According to r2SCAN+U, CuAsTeO6 in P-31c has an energy above hull of 91 meV/atom, a states at Fermi level of 0.03 per eV per atom, an unenhanced Sommerfeld coefficient of 0.63 mJ/(mol K²), a density of 5.84 g/cm³ and a formation energy with spin-orbit coupling of -1.073 eV/atom. At the r2SCAN level, Nb2MnFe in Fm-3m shows an energy above hull of 102 meV/atom, a cohesive energy of 5.13 eV/atom, a states at Fermi level of 0.65 per eV per atom, an unenhanced Sommerfeld coefficient of 6.12 mJ/(mol K²) and a density of 8.57 g/cm³. According to r2SCAN, Ni2Co3 in R-3m has an energy above hull of 31 meV/atom, a cohesive energy of 4.69 eV/atom, a states at Fermi level of 0.89 per eV per atom, an unenhanced Sommerfeld coefficient of 10.50 mJ/(mol K²) and a density of 9.17 g/cm³. Experimentally, CdS (wurtzite, P63mc) has a heat capacity of 47.3 J/(mol K) (300 K). At the r2SCAN+rVV10 level, CdS in P63mc shows an isochoric heat capacity (50 K) of 17.6 J/(mol K), an isochoric heat capacity (100 K) of 30.2 J/(mol K), an isochoric heat capacity (200 K) of 42.4 J/(mol K), an isochoric heat capacity (298 K) of 46.2 J/(mol K), an isochoric heat capacity (600 K) of 49.0 J/(mol K) and an isochoric heat capacity (1000 K) of 49.6 J/(mol K). According to r2SCAN+rVV10, Pb2EuP2 in R-3m has an energy above hull of 0.0 meV/atom, a cohesive energy of 3.80 eV/atom, a states at Fermi level of 0.08 per eV per atom, an unenhanced Sommerfeld coefficient of 1.00 mJ/(mol K²), a density of 7.60 g/cm³ and a formation energy with spin-orbit coupling of -0.622 eV/atom. Experimentally, unstrained TiB (Pnma) has a Sommerfeld coefficient of 2.96 mJ/(mol K²). According to PBEsol+DMFT, FeB-type titanium monoboride (TiB) (-1.2% biaxial strain in the (010) plane) has an electronic heat capacity coefficient γ of 2.606 mJ/(mol K²). According to r2SCAN, TiPtSi in Pnma has an isochoric heat capacity (50 K) of 14.4 J/(mol K), an isochoric heat capacity (100 K) of 36.0 J/(mol K), an isochoric heat capacity (200 K) of 58.2 J/(mol K), an isochoric heat capacity (298 K) of 66.3 J/(mol K), an isochoric heat capacity (600 K) of 72.6 J/(mol K) and an isochoric heat capacity (1000 K) of 74.1 J/(mol K). According to PBEsol+DMFT, Nb2WV2 in R-3m has an electronic heat capacity coefficient γ of 18.930 mJ/(mol K²). According to PBEsol+DMFT, Co2Al3Mo3 in Pmm2 has an electronic heat capacity coefficient γ of 24.400 mJ/(mol K²). At the r2SCAN level, doubly substituted AgAl (Ag → Pt at 2 of 10 Ag sites, Al → Zn at 2 of 10 Al sites) (remark: it fails the test of stability) shows a volume change on forming from the elements of -0.477 %, a heat of formation of -0.129 eV/atom and an energy above competing phases of 0.18 eV/atom. According to r2SCAN, Y3FeCo8 in R-3m has an energy above hull of 60 meV/atom, a cohesive energy of 4.66 eV/atom, a states at Fermi level of 0.98 per eV per atom, an unenhanced Sommerfeld coefficient of 27.6 mJ/(mol K²) and a density of 7.45 g/cm³. At the r2SCAN level, CrVSi4 in P2 shows an energy above hull of 23 meV/atom, a cohesive energy of 4.81 eV/atom, a states at Fermi level of 0.28 per eV per atom, an unenhanced Sommerfeld coefficient of 3.90 mJ/(mol K²) and a density of 4.93 g/cm³. At the r2SCAN level, RuScCaO6 in P-31c shows an isochoric heat capacity (50 K) of 26.1 J/(mol K), an isochoric heat capacity (100 K) of 70.2 J/(mol K), an isochoric heat capacity (200 K) of 136.8 J/(mol K), an isochoric heat capacity (298 K) of 173.7 J/(mol K), an isochoric heat capacity (600 K) of 208.8 J/(mol K) and an isochoric heat capacity (1000 K) of 218.7 J/(mol K). According to r2SCAN+rVV10, amorphous Si0.53Ca0.47O1.19N0.227 (remark: a learned potential made the glass) has a vibrational entropy at 300 K of 1.98 k_B per atom and a zero-point energy of 86.7 meV/atom. According to PBEsol+DMFT, NiLu in Pnma has an electronic heat capacity coefficient γ of 3.286 mJ/(mol K²). According to r2SCAN+U, Sc2MnO4 in Fd-3m has a vibrational entropy (50 K) of 4.2 J/(mol K), a vibrational entropy (100 K) of 22.4 J/(mol K), a vibrational entropy (200 K) of 74.2 J/(mol K), a vibrational entropy (298 K) of 122.5 J/(mol K), a vibrational entropy (600 K) of 228.9 J/(mol K) and a vibrational entropy (1000 K) of 314.3 J/(mol K). As measured, CoSi (P213) has a Sommerfeld coefficient of 1 mJ/(mol K²) (at a low temperature, from the heat capacity, on a single crystal). According to PBEsol+DMFT, cobalt monosilicide (CoSi) in Pnma (+2.4% biaxial strain in the (001) plane) has an electronic heat capacity coefficient γ of 6.130 mJ/(mol K²). At the PBEsol+DMFT level, CuRu2Hf in P4/mmm (at 4 GPa) shows an electronic heat capacity coefficient γ of 14.200 mJ/(mol K²). At the r2SCAN level, Gd3CdAlS7 in P63 shows a vibrational entropy (50 K) of 44 J/(mol K), a vibrational entropy (100 K) of 130 J/(mol K), a vibrational entropy (200 K) of 276 J/(mol K), a vibrational entropy (298 K) of 380 J/(mol K), a vibrational entropy (600 K) of 580 J/(mol K) and a vibrational entropy (1000 K) of 731 J/(mol K). At the r2SCAN level, Ag2AuGeS4 in I-42m shows an energy above hull of 94 meV/atom, a cohesive energy of 3.27 eV/atom, a states at Fermi level of 0.80 per eV per atom, an unenhanced Sommerfeld coefficient of 15.04 mJ/(mol K²), a density of 5.74 g/cm³ and a formation energy with spin-orbit coupling of -0.164 eV/atom. According to r2SCAN+rVV10, Ga2Mn2Se5 in P-3m1 has a vibrational entropy (50 K) of 47.7 J/(mol K), a vibrational entropy (100 K) of 128.7 J/(mol K), a vibrational entropy (200 K) of 254.7 J/(mol K), a vibrational entropy (298 K) of 338.4 J/(mol K), a vibrational entropy (600 K) of 490.5 J/(mol K) and a vibrational entropy (1000 K) of 604.8 J/(mol K). As measured, BaMoO4 (I41/a) has a linear thermal expansion coefficient of 8.53 10⁻⁶/K (powder, 298 to 1273 K, high-temperature X-ray diffraction), a heat capacity of 114.7 J/(mol K) (298 K) and a standard entropy of 138.07 J/(mol K). At the r2SCAN level, scheelite-type barium molybdate (BaMoO4) in I41/a shows a mean linear thermal expansion coefficient at 300 K of 11.96 10⁻⁶/K, a mean Grüneisen parameter at 300 K of 1.185, a heat capacity at constant pressure at 300 K of 117.42 J/(mol K) and an entropy at 298.15 K of 149.16 J/(mol K). At the r2SCAN level, Nb5Sr10O14N5 in C2/m shows an energy above hull of 100 meV/atom, a cohesive energy of 5.90 eV/atom, a states at Fermi level of 0.06 per eV per atom, an unenhanced Sommerfeld coefficient of 4.4 mJ/(mol K²) and a density of 5.28 g/cm³. At the r2SCAN level, Sr3Au2Ge2 in C2/m shows an energy above hull of 30 meV/atom, a cohesive energy of 3.59 eV/atom, a states at Fermi level of 0.43 per eV per atom, an unenhanced Sommerfeld coefficient of 7.07 mJ/(mol K²), a density of 6.82 g/cm³ and a formation energy with spin-orbit coupling of -0.740 eV/atom.